compound, space group, theory, result, expt.
hexagonal MgZnAl, "P-62m, #189", DFT (r2SCAN), shear modulus 30.7 GPa; Young's modulus 80.0 GPa; Poisson ratio 0.30; density 3.69 g/cm³; hydrostatic bulk modulus 68.0 GPa; universal anisotropy index 0.24, -
cubic TaReTe, "F-43m, #216", DFT (r2SCAN), shear modulus 70 GPa; Young's modulus 187 GPa, -
Mg3BN3, P63/mmc, r²SCAN+rVV10, shear modulus 40 GPa; Young's modulus 108 GPa, -
tetragonal Mg₈NbPd₄₀Sb₇, "I4/mmm, #139", DFT (r2SCAN), shear modulus 49 GPa; Young's modulus 132 GPa, -
rhombohedral La₄MgZn₂Al, "R-3m, #166", DFT (r2SCAN), shear modulus 22.7 GPa; Young's modulus 57.9 GPa; Poisson ratio 0.28; density 5.46 g/cm³; hydrostatic bulk modulus 43.0 GPa; universal anisotropy index 1.2, -
C15 SrIr₂, -, DFT (r2SCAN), shear modulus 60.6 GPa; Young's modulus 162 GPa; Poisson ratio 0.33; density 13.7 g/cm³; hydrostatic bulk modulus 160 GPa; universal anisotropy index 0.04, bulk modulus = 148.7 GPa (cubic Laves phase C15 (MgCu2 type))
trigonal KIrZnH₆, "P312, #149", DFT (r2SCAN), shear modulus 15.7 GPa; Young's modulus 41.7 GPa; Poisson ratio 0.33; density 4.68 g/cm³; hydrostatic bulk modulus 37.1 GPa; universal anisotropy index 2.6, -
Ca4Ti2Ta3N9, P2/m, DFT (PBEsol), shear modulus 156 GPa; Young's modulus 377 GPa, -
orthorhombic Sr₂InN, "Cmcm, #63", DFT (r2SCAN), shear modulus 25 GPa; Young's modulus 62 GPa, -
orthorhombic RbAuO₂, "Pmmm, #47", DFT (r2SCAN), shear modulus 25 GPa; Young's modulus 66 GPa, -
monoclinic Ti₂V₂C₃, "C2/m, #12", DFT (r2SCAN), shear modulus 157 GPa; Young's modulus 378 GPa; Poisson ratio 0.21; density 5.14 g/cm³; hydrostatic bulk modulus 213 GPa; universal anisotropy index 0.19, -
tetragonal Y₄AgAl₃, "P4/mmm, #123", DFT (r2SCAN), shear modulus 31.8 GPa; Young's modulus 82.3 GPa; Poisson ratio 0.30; density 4.79 g/cm³; hydrostatic bulk modulus 67.0 GPa; universal anisotropy index 4.0, -